Computed values

We ran r2SCAN+rVV10 on Cs2GaScTe4 (space group #70) and found that its electric field gradient V_zz at Cs is 5.19 ×10²¹ V/m², its η of the EFG at Cs is 0.39, its magnitude of C_Q(Cs) is 0.431 MHz, its highest ν_NQR(Cs) is 0.091 MHz, its electric field gradient V_zz at Sc is 0.46 ×10²¹ V/m² and its η of the EFG at Sc is 0.74.
When PaPt3 (space group #194) is calculated with PBEsol with spin–orbit coupling, the high-energy cut-off of the phonon spectrum is 20 meV.
When InLuTe2 (space group #160) is calculated with N12, the min. optical phonon freq. at Γ (imag. as negative) is 51.90 cm-1.
We ran r²SCAN on La2RhIrB2N2 (space group P-4m2) and found that its unscreened Drude plasma energy is 3.68 eV, its smallest eigenvalue of the unscreened plasma frequency tensor is 3.50 eV, its lowest plasmon energy is 12.42 eV, its fraction of incident sunlight absorbed by an opaque specimen is 58 %, its luminous transmittance of a 10 nm thick film is 31 % and its width of the hyperbolic frequency range is 0.00 eV.
When B2CsNbO6 (space group #31) is calculated with GW (G0W0 from r2SCAN), the calculated electronic band gap is 5.81 eV.
When AlB2-type B2Mn (space group #191) is calculated with GGA-PBEsol, the cell volume per atom is 7.4 Å³ per atom. Measurements on it find a volume of 7.92 Å³/atom (diffraction).
When CHf2O (space group #141) is calculated with SevenNet-l3i5 (machine-learned potential), the min. optical phonon freq. at Γ (imag. as negative) is 102.3 cm-1.
We ran SevenNet-0 (machine-learned potential) on MoNi2 (space group #63) and found that its B_0 is 231 GPa.
We ran LDA on neutral rhenium on the tantalum site (site 2 of 2) in ReSe8Ta3 (space group #44) (24-atom cell) (remark: doubtful: the average over energy may be far from the value at the Fermi level itself, and can even change the other way) and found that its mean density of states in a window of roughly ±0.4 eV centred on E_F is 0.197 states/eV per atom.
When Fe–P–C metallic glass (80 at.% Fe, 13 at.% P and 7 at.% C) is calculated with r²SCAN (remark: a learned potential made the glass), the vibrational specific heat (harmonic, T = 100 K) is 0.248 J g⁻¹ K⁻¹, the vibrational specific heat (harmonic, T = 150 K) is 0.343 J g⁻¹ K⁻¹, the vibrational specific heat (harmonic, T = 200 K) is 0.397 J g⁻¹ K⁻¹, the vibrational specific heat (harmonic, T = 250 K) is 0.428 J g⁻¹ K⁻¹, the vibrational specific heat (harmonic, T = 300 K) is 0.448 J g⁻¹ K⁻¹ and the vibrational specific heat (harmonic, T = 400 K) is 0.470 J g⁻¹ K⁻¹.
When Ag2GeTe2S (space group Cmc21) is calculated with r2SCAN+rVV10 shifted to the HSE06 gap, the index of refraction along a at a wavelength of 589 nm is 3.00, the refractive index along the b axis at 589 nm is 3.09 and the RI at 589 nm (along c) is 3.12.
We ran r²SCAN on OSc2Zr (space group #65) and found that its stiffness matrix element C44 is 58.7 GPa, its stiffness matrix element C55 is 51.3 GPa and its stiffness matrix element C66 is 54.4 GPa.
We ran PET-OMAD-S (machine-learned potential) on GeSi2Zr (space group #139) and found that its G_Hill is 39.32 GPa, its E_VRH is 106.4 GPa, its elastic stiffness constant C11 is 182.2 GPa, its elastic stiffness constant C12 is 143.5 GPa, its elastic stiffness constant C13 is 59.49 GPa and its elastic stiffness constant C33 is 200.4 GPa.
When Ag2P4Sr3Zn2 (space group #164) is calculated with r²SCAN, the stiffness matrix element C11 is 134 GPa, the stiffness matrix element C12 is 45.0 GPa, the stiffness matrix element C13 is 32.1 GPa, the stiffness matrix element C33 is 102 GPa, the stiffness matrix element C44 is 36.5 GPa and the stiffness matrix element C14 is -1.8 GPa.
When Cu3PS4 (space group Pmn21) (carriers: holes) is calculated with HSE06 with spin-orbit coupling where it matters, at 300 K, the valence-band DOS effective mass m_d* from HSE06 is 1.39 mₑ.
When NiPd6Ti2 (space group #69) is calculated with r²SCAN, the density of states at the Fermi energy is 0.30 per eV per atom.
We ran HSE on Al11Ti5 (space group #99) (+1.2% uniaxial strain along [110]) and found that its calculated electronic band gap is 0.00 eV.
We ran N12 on In3Zn2 (space group #164) and found that its formation enthalpy is 0.14 eV atom⁻¹.
When Ca4CoCuAg2N2 (space group I4/mmm) (on the lattice of Sr4CoCuAg2N2) is calculated with r²SCAN (remark: without LO-TO splitting), the highest phonon wavenumber at q = 0 (without LO–TO splitting) is 731 cm-1.
When a Fd-3m SrPd2(100)/Fm-3m manganese sulfide (100) junction is calculated with r2SCAN+rVV10 (remark: this method failed a lab check: work of separation), the work of separation is 1.36 J/m².
We ran r²SCAN on the (10-10) face of Al2F9Sc (space group #164) and found that its surface energy γ is 0.82 J/m².
We ran r²SCAN on Pt5Zn (space group #123) and found that its mean density of states in a window of roughly ±0.2 eV centred on E_F is 1.169 states/eV per atom.
We ran r2SCAN with HSE06 band edges on a fluorine vacancy in FNSr2 (space group #227) and found that its emission bandwidth at room temperature for electron capture by a center of charge +1 is 0.42 eV.
When Hg3Mn2Se2Te3 (space group #12) is calculated with HSE, the calculated electronic band gap is 0.00 eV.
When TaPd (space group P4/nmm) (-2% uniaxial strain along [100]) is calculated with r²SCAN, the lattice parameter c is 6.101 Å, the ρ_calc is 14.55 g/cm3, the mean NN distance is 2.694 Å, the minimum first-shell coordination distance d_min of Ta is 2.694 Å, the distance from tantalum to the furthest atom in its first coordination sphere is 3.333 Å and the mean transverse strain ε_trans is 0.863 %.
When AuMgZn (space group #63) is calculated with r²SCAN, the shear modulus is 33.3 GPa, the elastic modulus is 88.4 GPa, the ν is 0.33, the ρ_calc is 9.06 g/cm3, the K is 78.7 GPa and the Ranganathan–Ostoja-Starzewski anisotropy index is 0.89.
We ran r²SCAN on Hf3MgO4 (space group #221) (on the lattice of MgHf3N4) and found that its calculated electronic band gap is 0.00 eV.
When NaHoPd6O8 (space group Pm-3) is calculated with r²SCAN, the plasma frequency ω_p is 1.05 eV, the root-mean-square Fermi velocity is 1.81 ×10⁵ m/s and the ρλ is 90.1 ×10⁻¹⁶ Ω m².
We ran r²SCAN on NaTi2Ta4Bi2 (space group I4/mmm) and found that its formation enthalpy is -0.15 eV atom⁻¹.
When chlorine substituting for oxygen in O4SiZn2-III (site 8d at 0.16 0.55 0.8) is calculated with r2SCAN with HSE06 band edges, the ε(+/0) − E_v is 4.58 eV and the E_c − ε(+/0) is 0.12 eV.
When ClCrSe (space group #59) is calculated with r2SCAN+rVV10 (remark: the magnetic order is undecided), the largest local moment is 2.82 μ_B, the magnetization is 0.54 T and the lowest energy among non-FM spin configurations, referenced to FM is 0.0 meV per magnetic atom.
When Ni3O8Zn2 (space group #186) is calculated with r2SCAN+U, the single-axis rms displacement u_rms (Zn, 298 K) is 0.073 Å, the single-axis rms displacement u_rms (Ni, 298 K) is 0.056 Å and the single-axis rms displacement u_rms (O, 298 K) is 0.072 Å.